SrMnSn (P4/nmm), at a pressure of 0.5 GPa / DFT (r2SCAN) / average volume per atom 28 Å^3/atom; vs experimental value: SrMnSn (P4/nmm) at ambient pressure: volume 28.01 Å³/atom (diffraction)
Cu3AlP2 (R3m) / r2SCAN+rVV10 / average volume per atom 16 Å^3/atom